Computed values

## ZrIrSi (Pnma, no. 62)
DFT (PBEsol) results
volume: 15.8 Å³ per atom

## K3MoO3F3 (R3, no. 146)
MACE-MPA-0 (machine-learned potential) results
volume: 18.5 Å³ per atom

## monoclinic Cu2SiS3 (Cc, no. 9), uniaxial strain ∥ [001]: +3.6%
PBE0 results
volume: 18.1 Å³ per atom

## C14H18Br2At2N2 (P-1), +1.5% uniaxial strain along [100]
HSE06 hybrid DFT results
volume: 15.4 Å³ per atom

## Zn2Al (Cmmm, no. 65)
r2SCAN+rVV10 results
volume: 14.9 Å³ per atom

## protactinium pentachloride (C2/c, no. 15)
rev-vdW-DF2 results
volume: 30.1 Å³ per atom
lab value: volume = 30.38 Å³/atom (diffraction)

## Y2Zr2O5Se2 (I4/mmm, no. 139)
r2SCAN meta-GGA results
volume: 17.4 Å³ per atom

## Bi2TeI (R-3m, no. 166), under biaxial strain of -2.4% in the (0001) plane
rev-vdW-DF2 results
volume: 37.2 Å³ per atom

## fluorite-type PtSn2 (Fm-3m), +2.4% biaxial strain in the (110) plane
OFR2 results
volume: 22.8 Å³ per atom
lab value: unstrained PtSn2 (Fm-3m): volume = 22.25 Å³/atom (diffraction)

## Li2ScGaTe4 (I-4)
DFT (PBEsol) results
volume: 31.1 Å³ per atom

## NaAgTlGaPo4 (I-4)
HSE06+D3 results
volume: 35.5 Å³ per atom

## Na2LiAlP2 (Cmce, no. 64)
r2SCAN meta-GGA results
volume: 18.8 Å³ per atom
lab value: volume = 19.00 Å³/atom (diffraction)

## K2AgGeCl5 (Cmc21, no. 36)
r2SCAN+rVV10 results
volume: 26.8 Å³ per atom

## ordered Ti2In0.5Al0.5 (C2/m, no. 12)
r2SCAN meta-GGA results
volume: 17.6 Å³ per atom

## Li3Y2PuTe6 (C2/m, no. 12)
r2SCAN+rVV10 results
volume: 28.8 Å³ per atom

## ordered Ta0.375Nb0.625 (P4/mmm, no. 123)
r2SCAN meta-GGA results
volume: 18.0 Å³ per atom

## Ca2CoO4 (Fddd, no. 70)
r2SCAN meta-GGA results
volume: 14.0 Å³ per atom

## SrAl4 (I4/mmm, no. 139)
r2SCAN meta-GGA results
volume: 22.2 Å³ per atom

## Li5Mn6O12 (P1, no. 1)
r2SCAN+U results
volume: 9.6 Å³ per atom

## CaRu2SiC (Cmcm, no. 63)
r2SCAN meta-GGA results
volume: 15.1 Å³ per atom

## Mn3GeC (I4/mcm, no. 140)
r2SCAN meta-GGA results
volume: 11.6 Å³ per atom
lab value: volume = 11.68 Å³/atom (diffraction)

## Rb3Cr2NpSe6 (C2/m, no. 12)
r2SCAN+rVV10 results
volume: 26.8 Å³ per atom

## In2Al4N3As3 (P3m1, no. 156)
MACE-MPA-0 (machine-learned potential) results
volume: 18.2 Å³ per atom

## CrPd3Rh5 (Imm2, no. 44)
r2SCAN meta-GGA results
remark: doubtful
volume: 14.1 Å³ per atom

## ordered LaRuSi0.75Ge0.25 (I4mm, no. 107), at 1.5 gigapascals
DFT (PBEsol) results
volume: 20.5 Å³ per atom

## scandium arsenate (P21/c, no. 14)
rSCAN results
volume: 10.4 Å³ per atom

## Ir5CuAl4 (P4/mmm, no. 123)
r2SCAN-L results
volume: 13.5 Å³ per atom

## Ga(SO4)(OH) (C2/c, no. 15)
r2SCAN meta-GGA results
volume: 10.1 Å³ per atom

## AlSe (Fm-3m)
HSE06 hybrid DFT results
volume: 20.0 Å³ per atom

## CsCaHgBr5 (C2/c, no. 15)
r2SCAN+rVV10 results
volume: 36.9 Å³ per atom

## SrIr2As2 (I4/mmm)
r2SCAN meta-GGA results
volume: 19.4 Å³ per atom

## Ni14CuSi (Amm2, no. 38)
r2SCAN meta-GGA results
volume: 10.6 Å³ per atom